As measured, BeAl2O4 (Pnma) has a formation enthalpy of -2301 kJ/mol (298 K, Kubaschewski's thermochemical tables). According to BEEF-vdW, with its ensemble's spread, olivine-type beryllium aluminate has a formation energy of -2.96 eV/atom.
According to r²SCAN, strontium yttrium platinum oxide (SrY$_2$PtO$_5$) in P4/mbm has a formation energy of -2.93 eV/atom.
At the r²SCAN level, Mg4Au2Ga3 in P-1 shows a formation energy of -0.29 eV/atom.
According to r²SCAN, the Ta-W-Mn compound Ta$_4$WMn$_5$ in P4/mmm has a formation energy of -0.05 eV/atom.
According to r²SCAN, Au2Cu3NiBi2 in Amm2 has a formation energy of 0.17 eV/atom.
According to HSE, Pb$_4$SiC$_5$ in R3m (remark: doubtful: it includes the strain energy of another functional's geometry) has a formation energy of 1.76 eV/atom.
According to r2SCAN+U, lithium barium iron fluoride (LiBaFeF$_6$) in P312 has a formation energy of -3.30 eV/atom.
At the r²SCAN level, hafnium titanium carbide (HfTi$_2$C$_3$) in Immm (without spin polarization) shows a formation energy of -0.97 eV/atom.
According to r2SCAN+D4, InAl2Te3 in C2/m has a formation energy of -0.45 eV/atom.
According to r²SCAN, a disordered solid solution of CaSn$_{0.875}$Zr$_{0.125}$O$_3$ in Pnma has a formation energy of -2.64 eV/atom.
According to r²SCAN, barium calcium aluminum oxide (BaCaAl$_4$O$_8$) in P$\bar{3}$1m has a formation energy of -3.33 eV/atom.
At the rev-vdW-DF2 level, PtSbTe in P3m1 shows a formation energy of -0.36 eV/atom.
At the r²SCAN level, tantalum gold nitride (Ta$_6$Au$_3$N$_2$) in C2/m shows a formation energy of -0.55 eV/atom.
At the r2SCAN+rVV10 level, HgZn$_{15}$Ga$_2$Al$_2$S$_{16}$Cl$_{12}$ in P$\bar{4}$ shows a formation energy of -1.13 eV/atom.
According to r2SCAN+U, sodium lithium chromium oxide (NaLi$_2$CrO$_4$) in I$\bar{4}$2m has a formation energy of -2.10 eV/atom.
According to HSE, Ba$_2$Pt$_2$RhAuB$_4$ in C222 has a formation energy of -0.27 eV/atom.
According to r2SCAN+rVV10, TiNbO$_4$(OH) in Pnma has a formation energy of -2.71 eV/atom.
According to PET-MAD-S 1.6 (machine-learned potential), the Na-Hg-Ca-Bi compound Na$_2$Hg$_2$CaBi$_2$ in R$\bar{3}$m has a formation energy of -0.40 eV/atom.
According to PET-OMATPES (a learned potential that was trained on r2SCAN), at its own relaxed structure and not DFT's, A15 Zr$_3$Au has a formation energy of -0.39 eV/atom.
At the r²SCAN level, barium manganese silver phosphide (BaMnAgP) in P4/nmm shows a formation energy of -0.70 eV/atom.
According to DFT-LDA, AgZn2GaTe4 in I-42m has a formation energy of -0.20 eV/atom.
At the r²SCAN level, the Ta-Al compound TaAl$_{10}$ in Fd$\bar{3}$m shows a formation energy of -0.07 eV/atom.
At the r2SCAN+rVV10 level, bismuth indium bromide (BiInBr$_4$) in C2/c shows a formation energy of -0.75 eV/atom.
According to r²SCAN, cadmium protactinium oxide (CdPa$_2$O$_6$) in P$\bar{3}$1m (without spin polarization) has a formation energy of -3.14 eV/atom.
At the r²SCAN level, the Hf-Pt-Zn compound HfPtZn in P$\bar{6}$2m shows a formation energy of -0.88 eV/atom.
According to HSE, Mn4C2PSe in P-6m2 (remark: doubtful) has a formation energy of 0.10 eV/atom.
At the DFT-LDA level, YCd2AsO6 in R3 shows a formation energy of -2.05 eV/atom.
At the r²SCAN level, Hf2ZrFe4As4 in Pm shows a formation energy of -0.60 eV/atom.
At the r2SCAN+rVV10 level, cesium mercury titanium sulfide (Cs$_2$HgTiS$_4$) in Fddd shows a formation energy of -1.29 eV/atom.
According to r²SCAN, cerium nickel protactinium sulfide (CeNiPaS$_4$) in P$\bar{1}$ has a formation energy of -1.75 eV/atom.
At the r2SCAN+rVV10 level, potassium barium telluride (K$_2$BaTe$_2$) in Cmc2$_1$ shows a formation energy of -1.53 eV/atom.
According to GGA-PBE, Sr$_2$Si$_5$N$_8$ in Pmn2$_1$ has a formation energy of -1.16 eV/atom.